Calculated properties

Task: estimate the PBEsol+D3(BJ) result for GaAl3As2BiSb (space group #8).
Answer: volume 25.7 Å³ per atom

Q: What does MS-PBEl give for IrAgNiCo (space group #25) (+1% uniaxial strain parallel to [010])?
A: The volume is 13.7 Å³ per atom.

Q: What does r2SCAN give for RhK4O5 (space group #79)?
A: The volume is 17.3 Å³ per atom.

Q: What does r2SCAN give for Pu3BaRb4O12 (space group #229)?
A: The volume is 17.1 Å³ per atom.

Task: estimate the PET-OMat-S (machine-learned potential) result for PtMnZr (space group #129) (remark: not the ground state).
Answer: volume 17.5 Å³ per atom

In the lab, BiOCl (P4/nmm) shows a volume of 18.52 Å³/atom (diffraction).
Task: estimate the HSE06+D3 result for tetragonal bismuth chloride oxide (space group #129).
Answer: volume 18.0 Å³ per atom

Q: What does BEEF-vdW give for zirconium(IV) sulfide (ZrS2) (space group #186) (-4.5% (0001) biaxial strain)?
A: The volume is 23.2 Å³ per atom.

Task: estimate the r2SCAN result for Pt5Rh6Ni (space group #71).
Answer: volume 14.2 Å³ per atom

Measurements on Rb2HPO4·2H2O (P21/c) find a volume of 12.24 Å³/atom (100 K, diffraction).
Q: What does r2SCAN give for Rb2HPO4·2H2O (space group P21/c)?
A: The volume is 12.3 Å³ per atom.

Q: What does MACE-MPA-0 (machine-learned potential) give for Cu5Ta (space group #189)?
A: The volume is 13.0 Å³ per atom.

Q: What does HSE06 give for Zn4Sb2O9 (space group #165)?
A: The volume is 11.0 Å³ per atom.

Q: What does LDA give for ordered Zn0.25Hg0.75S0.75Se0.25 (space group #160)?
A: The volume is 23.7 Å³ per atom.

Task: estimate the HISS result for V2NiSi2 (space group Immm).
Answer: volume 12.2 Å³ per atom

Task: estimate the r2SCAN result for MgSc4P4S (space group #139).
Answer: volume 18.7 Å³ per atom

Q: What does r²SCAN+rVV10 give for C2H8I6N4S2 (space group #15)?
A: The volume is 19.6 Å³ per atom.

Task: estimate the HSE06 result for ScLa3O6 (space group #206).
Answer: volume 16.5 Å³ per atom

Experimentally, SnTe (Fm-3m) has a volume of 31.55 Å³/atom (diffraction).
Task: estimate the WC result for rock salt tin(II) telluride.
Answer: volume 31.6 Å³ per atom

Task: estimate the SG4 result for Ni4LaSi (space group #65).
Answer: volume 13.9 Å³ per atom

Q: What does r2SCAN give for Al2CuAgTe4 (space group #82)?
A: The volume is 29.0 Å³ per atom.

Q: What does LDA+U give for Ti2HfO6 (space group #5)?
A: The volume is 12.4 Å³ per atom.

In experiments on CH10BN3 (I41/amd), the volume is 9.17 Å³/atom (296 K, diffraction).
Q: What does r²SCAN+rVV10 give for CH10BN3 (space group #141)?
A: The volume is 8.4 Å³ per atom.

Q: What does r2SCAN give for LaSc2Ag2 (space group P4/mbm)?
A: The volume is 24.0 Å³ per atom.

Q: What does r²SCAN+rVV10 give for NbCsS6 (space group #9)?
A: The volume is 26.7 Å³ per atom.

Q: What does PBEsol give for GdCoSi3 (space group Fmm2)?
A: The volume is 15.4 Å³ per atom.